DFT results

When monoclinic Ba8In2Ge in C2/m, #12 is calculated with DFT (r2SCAN), the E_f is -0.4 eV atom⁻¹.

When orthorhombic CdAlAsO in Pca21, #29 is calculated with optPBE-vdW, the E_f is -1.1 eV atom⁻¹.

We ran hybrid DFT (HSE06) on rhombohedral SrPdF6 in R-3m, #166 and found that its E_f is -2.4 eV atom⁻¹.

We ran rev-vdW-DF2 on orthorhombic α-CuSCN and found that its E_f is 0.2 eV atom⁻¹.

When orthorhombic TiGe in Pnma, #62 is calculated with DFT (r2SCAN), the E_f is -0.6 eV atom⁻¹.

We ran MACE-MPA-0 (machine-learned potential) on triclinic Tl2SiSe3 in P-1, #2 and found that its E_f is -0.5 eV atom⁻¹.

When hexagonal CaIr3Sn2 in P6/mmm, #191 is calculated with DFT (r2SCAN), the E_f is -0.3 eV atom⁻¹.

When tetragonal MoCr2MnAl2 in P4mm, #99 is calculated with DFT (r2SCAN), the E_f is -0.1 eV atom⁻¹.

We ran DFT (r2SCAN) on orthorhombic YPd4P2 in Pnma, #62 and found that its E_f is -0.9 eV atom⁻¹.

We ran MS2 on MgZn2-type HfMn2 and found that its E_f is -0.2 eV atom⁻¹. Experimentally, HfMn2 (P63/mmc) has a formation enthalpy of -61 kJ/mol (by direct synthesis calorimetry).

We ran MACE-MPA-0 (machine-learned potential) on TiZn2Sb in I-4m2 and found that its E_f is -0.2 eV atom⁻¹.

When K2Sb(SO4)F3 in P212121 is calculated with DFT (r2SCAN), the E_f is -2.2 eV atom⁻¹.